Calculated properties

r2SCAN predicts that Ba₂AgSbO₆ [I4/m] (300 K) has a κL,a of 2.5 W m⁻¹ K⁻¹, a b-axis lattice thermal conductivity of 2.5 W m⁻¹ K⁻¹ and a lattice part of the thermal conductivity along c of 1.2 W m⁻¹ K⁻¹.
HSE06 gives Ga₃P₂Sb [P4̄m2] (constrained to the Al₃P₂Sb lattice) a softest optical mode frequency at q = 0 (negative if unstable) of 48.46 cm^-1.
r2SCAN predicts that NbPdAl [I4mm] has a L* of 78, a color coordinate a* of 1, a CIE b* of 3 and a C*ab of 3.
r2SCAN gives Ba₂BiVO₆ [Cmc2₁] a position of the strongest infrared absorption band of 252 cm^-1, a highest infrared intensity among the vibrational modes of 1276 km/mol, a total IR intensity of 6875 km/mol and a highest infrared-active longitudinal optical mode frequency of 867 cm^-1.
r²SCAN+rVV10 predicts that C₁₅H₁₆INORu [P1̄] has a calculated bandgap energy of 2.3 eV.
r2SCAN predicts that Sc₆Se₂S₃ [C2/m] has a shear modulus of 45 GPa and a Young's modulus of 114 GPa.
SCAN0 predicts that GeSi₅ [I4̄m2] (external pressure of 2 GPa) has a calculated direct gap Eg,dir of 1.926 eV.
r2SCAN gives Pd₈In₂Sn [Immm] a density of states at the Fermi energy including spin-orbit interaction of 0.32 per eV per atom.
PBEsol predicts that ZnAu₂Al [P4/mmm] has a softest optical mode frequency at q = 0 (negative if unstable) of 46.50 cm^-1.
r2SCAN predicts that a dilute Cu solute in Ru9Zn7Sb8 [Fm-3m] (remark: it replaces Ru) has a solution energy at the solubility limit of -0.39 eV and a change in volume on solute incorporation of -0.5 Å³ per solute atom.
PBEsol predicts that TiIn3N4 [Pm] has a mean density of states in a window of roughly ±0.2 eV centred on EF of 0.438 states/eV per atom, a Hill-averaged shear modulus GH of 41.03 GPa, an aggregate Young's modulus Y (VRH) of 111.5 GPa, a polycrystalline Poisson's ratio ν (Hill average) of 0.359, a longitudinal sound speed in the polycrystalline material of 5.452 km s⁻¹ and a polycrystalline shear wave velocity of 2.558 km s⁻¹.
r²SCAN+rVV10 with HSE06 band edges predicts that an As dopant on a S site in GaS [P6̄m2] (Wyckoff 2i, x = 2/3, y = 1/3, z = 0.15, growth conditions giving the defect its lowest formation energy) has an energy of formation for net charge 0 with the electron chemical potential at the VBM of 1.42 eV and an energy of formation for net charge -1 with the electron chemical potential at the VBM of 1.92 eV.
HSEsol gives hcp Hf [P63/mmc] (+1% biaxial strain in the (10-10) plane) a mean density of states in a window of roughly ±0.2 eV centred on EF of 0.498 states/eV per atom, a mean carrier speed at the Fermi energy of 5.400 10⁵ m/s, an E(ε) − E(0) of 2.558 meV atom⁻¹ and an average in-plane stress (tensile positive) of 2.040 GPa.
r2SCAN gives Ni₃Cu₃In₂ [Pmmm] an E_form of 0.0 eV per atom.
r2SCAN predicts that Sc₅RhGa₄ [P4/mmm] has an imaginary part of the interband dielectric function at 0.5 eV of 22, an imaginary part of the interband dielectric function at 0.75 eV of 23, an imaginary part of the interband dielectric function at 1 eV of 30, an imaginary part of the interband dielectric function at 1.25 eV of 44, an imaginary part of the interband dielectric function at 1.5 eV of 36 and an imaginary part of the interband dielectric function at 2 eV of 23.
r2SCAN predicts that Co₆Ge₂Si [Amm2] has an elastic stiffness C11 of 250 GPa, an elastic stiffness C12 of 120 GPa, an elastic stiffness C13 of 158 GPa, an elastic stiffness C22 of 330 GPa, an elastic stiffness C23 of 168 GPa and an elastic stiffness C33 of 303 GPa.
r2SCAN predicts that KZrS₂ [R3̄m] has a mean Bader effective charge QB of K of 0.79 e, a mean Bader effective charge QB of Zr of 1.97 e and a mean Bader effective charge QB of S of -1.38 e.
r²SCAN+U predicts that K₂Fe(SO₄)F₃ [Pbcn] has a vibrational Helmholtz energy A_vib at 50 K of 67 meV atom⁻¹, a vibrational Helmholtz energy A_vib at 100 K of 65 meV atom⁻¹, a vibrational Helmholtz energy A_vib at 200 K of 51 meV atom⁻¹, a vibrational Helmholtz energy A_vib at 298 K of 30 meV atom⁻¹, a vibrational Helmholtz energy A_vib at 600 K of -71 meV atom⁻¹ and a vibrational Helmholtz energy A_vib at 1000 K of -259 meV atom⁻¹.
r2SCAN gives Y₂Rh₃Ir₂B₄ [Fmmm] an average volume of yttrium atoms by Bader partitioning of 14.5 Å^3, an average volume of rhodium atoms by Bader partitioning of 16.8 Å^3, an average volume of iridium atoms by Bader partitioning of 17.9 Å^3 and an average volume of boron atoms by Bader partitioning of 8.5 Å^3.
SevenNet-0+D3(BJ) (machine-learned potential) gives Ba₃Ti₂O₇ [I4/mmm] a softest optical mode frequency at q = 0 (negative if unstable) of -161.4 cm^-1.
PBE0 gives As on Si's site next to P on Si's site in α-quartz SiO2 [P3221] (remark: the host may rearrange around As_Si–P_Si(0); the host may rearrange around As_Si–P_Si(-2)) a (-2/0) transition level above the valence band of 7.23 eV.
r²SCAN with spin–orbit coupling gives HfTiPd2Sn2 [Pm] a spin-orbit split-off energy of 0.059 eV, a spin splitting of the valence band of 8 meV, a conduction-band spin splitting of 0.00 meV and a CB spin-splitting coefficient α of 0.09 eV Å.
LDA predicts that SnO₂ [C2/m] (remark: doubtful: it includes the strain energy of another functional's geometry) has an E_form of -2.0 eV per atom. As measured, SnO2 (rutile, P42/mnm) has a formation enthalpy of -138.8 kcal/mol.
r2SCAN predicts that Sr₂AgFe₂N₃ [C2/c] has a hole mass mh at 3 degrees from [101̄] of 0.69 m0, a m*h,b of 4.3 m0 and a hole mass mh at 3 degrees from [101] of 7.9 m0.
r2SCAN predicts that HgTiO3 [R-3c] has a shear modulus of 87.4 GPa, a Young's modulus of 230 GPa, a Poisson ratio of 0.31, a crystal density of 8.62 g cm⁻³, a bulk modulus of 203 GPa and a universal elastic anisotropy index of 0.11.
HSE06 predicts that Zn₂Ga₂N₂SO [Pm] has a mh* (harmonic average over directions) of 0.488 m0 and a mixing enthalpy with respect to Pmc21 ZnGaNO and Pmc21 ZnGaNS of 73.72 meV atom⁻¹.
r2SCAN gives Ti2Fe3Al [P4/mmm] a mean Bader effective charge QB of Ti of 1.29 e, a mean Bader effective charge QB of Fe of -1.43 e and a mean Bader effective charge QB of Al of 1.72 e.
r2SCAN gives ordered YP₀.₈Sb₀.₂ [R3̄m] ((101̄0) biaxial strain, ε = -4.5%) a unit-cell edge length a of 4.119 Å, a c lattice constant of 48.44 Å, a crystal density of 5.039 g cm⁻³, an average nearest-neighbor distance of 2.781 Å, a distance from yttrium to the closest atom in its first coordination shell of 2.745 Å and a maximum first-shell Y–neighbour separation r_max of 3.017 Å.
r²SCAN shifted to the HSE06 gap predicts that Li₁₂UN₆ [R3̄] has a refractive index extrapolated to infinite wavelength of 2.25, a high-frequency dielectric constant ε∞ of 5.07, a 589 nm refractive index of 2.40, a birefringence in the long-wavelength limit of 0.042, a birefringence value (Δn) at λ = 589 nm of 0.050 and a V-number of 9.9.
r2SCAN predicts that Sc₆As₃P₂Se [C2/m] has an unscreened free-electron (Drude) plasma energy of 3.39 eV, a minimum Drude plasma frequency over polarization directions of 3.30 eV, a lowest plasmon frequency of 0.81 eV, a width of the transparency window above the plasmon of 0.00 eV, a solar absorptance of an opaque sample of 61 % and a daylight transmission at 10 nm thickness of 34 %.
r²SCAN shifted to the HSE06 gap predicts that Cs3NaW2O8 [P-3m1] has an ordinary refractive index at 589 nm of 1.76 and a real part of the refractive index for E ∥ c at 589 nm of 1.79.
r²SCAN with spin–orbit coupling gives BaMgBiF [P4/nmm] a bandgap (r2SCAN, SOC included) of 0.83 eV. When it is measured, the band gap is 0.9 eV (LaOAgS-type (1111) tetragonal, powder, diffuse reflectance).